With MACE-MPA-0 (machine-learned potential), we obtain for stannite ZnAg2SnTe4 a softest optical mode frequency at q = 0 (negative if unstable) of 33.95 cm-1.
Calculations on amorphous Sb21S61Te18 with r²SCAN+rVV10 (remark: a learned potential made the glass) yield a density of 3.97 g cm⁻³.
Calculations on a v_O center in C8H7KO2S in P21/c, #14 (site 4e at 0.1 0.06 0.66) with r²SCAN+rVV10 with HSE06 band edges yield a number of unpaired electrons (q = +2) of 0.00, a number of unpaired electrons (q = +1) of 1, a number of unpaired electrons (q = 0) of 0.00 and a number of unpaired electrons (q = -1) of 1.
Calculations on AgNO2 in C2, #5 with hybrid DFT (HSE06) yield a theoretical smallest valence-to-conduction band separation at the same k-point of 3.32 eV and a theoretical Eg^SOC of 2.73 eV.
With BLYP, we obtain for a (001) slab of TiPd8 in I4/mmm, #139 (3.9 Å film) a vacuum work function of 4.5 eV.
With r²SCAN+rVV10 with HSE06 band edges, we obtain for a Ti_Si center in SiS2 in P21/c, #14 (in the growth that favours it most) an E_f(q = +2, EF = E_VBM) of 1.49 eV, an E_f(q = +1, EF = E_VBM) of 0.85 eV, an E_f(q = 0, EF = E_VBM) of 0.96 eV, an E_f(q = -1, EF = E_VBM) of 3.98 eV and an E_f(q = -2, EF = E_VBM) of 8.46 eV.
With DFT (r2SCAN), we obtain for Mn2Ir in Cmcm a shear modulus of 101 GPa, a Young modulus of 250 GPa, a negative ratio of transverse to axial strain of 0.23, a density of 12.1 g cm⁻³, a K of 157 GPa and a Ranganathan–Ostoja-Starzewski anisotropy index of 0.76.
With DFT (r2SCAN), we obtain for HfTiP2 in P-6m2, #187 a Bader volume averaged over Hf sites of 13.0 Å³, a Bader volume averaged over Ti sites of 9.8 Å³ and a Bader volume averaged over P sites of 22.1 Å³.
Calculations on the Zn0.9375Cd0.0625S0.5625Te0.4375/ZnxCd1−xS (x = 0.5625) heterojunction, pseudomorphic on GaAs(001) with HSE06 + SOC yield a conduction band offset ΔEc (positive if lower in Zn0.9375Cd0.0625S0.5625Te0.4375) of -0.549 eV, a valence band offset ΔEv (positive if lower in Zn0.5625Cd0.4375S) of 1.069 eV, a theoretical band gap Eg of Zn0.9375Cd0.0625S0.5625Te0.4375 of 2.077 eV and a theoretical band gap Eg of Zn0.5625Cd0.4375S of 2.596 eV.
Calculations on RuPd2Si4 in R-3m, #166 with DFT (PBEsol) yield a ΔEf of -0.4 eV per atom.
Calculations on AgAcPb2Se4 in I4/mmm, #139 (on the lattice of NaAcPb2Se4) with hybrid DFT (HSE06) yield a theoretical min. direct gap of 1.244 eV.
With DFT (r2SCAN), we obtain for RhSbS in P213, #198 (at 300 K) a cutoff frequency for 50% of the phonon heat transport of 63 cm-1 and a cutoff frequency for 90% of the phonon heat transport of 122 cm-1.
Calculations on RuPt2Al4 in R-3m, #166 with DFT (PBEsol) (remark: without LO-TO splitting) yield a maximum zone-center phonon frequency (no LO-TO splitting) of 360 cm-1.
With r²SCAN+U, we obtain for FeVO4·H2O in P-1, #2 a net magnetization of 0.0 μB/atom.
Calculations on TiRuPt in Amm2, #38 with DFT (r2SCAN) yield an interband part of Im ε(ω) at a photon energy of 3 eV of 29 and an interband part of Im ε(ω) at a photon energy of 5 eV of 9.1.
Calculations on InGa3N4 in Cm with DFT (r2SCAN) yield a vibrational frequency with the highest IR intensity of 502 cm-1, an integrated intensity of the strongest infrared absorption band of 2160 km/mol, an IR intensity summed over all modes of 7436 km/mol and a frequency of the highest polar LO mode of 715 cm-1.
Calculations on a (001) slab of La2CrO6 in C2/c, #15 (4.0 Å film) with HISS+SOC yield a theoretical min. direct gap of 4.637 eV. Experimentally, bulk La2CrO6 (C2/c) has a band gap of 2.39 eV (powder, diffuse reflectance absorption edge).
Calculations on C10H8Ag3ClN2O4S2 in C2/c, #15 with r²SCAN+rVV10 yield a K0 of 22 GPa.
With DFT (LDA), we obtain for NaAs4N3O6 in P6/mmm, #191 an average volume per atom of 15 A^3/atom.
Calculations on LiAsSe2 in Cc with DFT (r2SCAN) yield an energy above the convex hull of 0.0 meV per atom, an E_coh of 3.01 eV per atom and a density of 4.37 g cm⁻³.
With hybrid DFT (HSE06), we obtain for BaNi6Cr6GeO18 in R-3, #148 a theoretical smallest valence-to-conduction band separation at the same k-point of 3.85 eV, a density of 5.93 g cm⁻³ and an energy relative to the most stable decomposition products of 48 meV per atom.
Calculations on HfNiSb in F-43m, #216 with DFT (r2SCAN) yield an unscreened intraband plasma energy of 4.81 eV, an energy of the lowest plasmon mode of 17.97 eV, a solar-weighted absorptance of an optically thick sample of 56 %, a VLT (10 nm film) of 39 % and a mean imaginary part of the interband dielectric function from 800 to 2500 nm of 6.4.
Calculations on cotunnite-type PbBr2 with revTPSS yield a ΔEf of -0.9 eV per atom. Experimentally, PbBr2 (Pnma) has a formation enthalpy of -277.4 kJ/mol (298 K).
Calculations on NaBaZr2F11 in I41/a with hybrid DFT (HSE06) yield a theoretical energy band gap of 8.2 eV.
Calculations on AgKH2 in R3m, #160 with MACE-MPA-0+D3(BJ) (machine-learned potential) yield a softest optical mode frequency at q = 0 (negative if unstable) of -485.3 cm-1.
With hybrid DFT (HSE06), we obtain for a Cd_Te center in CdBeTe2 in I-42d, #122 a double acceptor level (-/2-) above Ev of 2.37 eV and a double acceptor level (-/2-) below Ec of 0.36 eV.
With MACE-MPA-0 (machine-learned potential), we obtain for HfZrNi8As4 in Cmmm, #65 a Voigt–Reuss–Hill shear modulus of 59.94 GPa, an isotropic Young's modulus in the Voigt–Reuss–Hill (VRH) scheme of 160.4 GPa, a Hill-averaged Poisson ratio of 0.338, a longitudinal wave velocity of the polycrystalline aggregate of 5.187 km/s, a polycrystalline shear wave velocity of 2.566 km/s and an elastic Debye temperature θD of 359.8 K.
With DFT (r2SCAN), we obtain for Sc3Zn2In in P4/mmm a K0 of 79 GPa.
With r²SCAN+rVV10 with HSE06 band edges, we obtain for the interface between Ru(0001) and ZnTiO3(0001) a Schottky barrier height for electrons of 1.52 eV.
With DFT (r2SCAN), we obtain for Ba2NiAuN in P4/mmm, #123 a C11 of 103 GPa, a C12 of 32.4 GPa, a C13 of 29.4 GPa, a C33 of 195 GPa, a C44 of 20.1 GPa and a C66 of 20.4 GPa.
With r²SCAN with hybrid band edges, we obtain for the interface between a-Al0.8Sc0.2O1.5 and 4H-SiC (remark: a learned potential made the glass) a valence band offset ΔEv (positive if lower in Al0.8Sc0.2O1.5) of 2.63 eV.
Calculations on BaSr3F8 in Pm-3m with DFT (r2SCAN) yield a C11 of 117 GPa, a C12 of 46.9 GPa and a C44 of 30.5 GPa.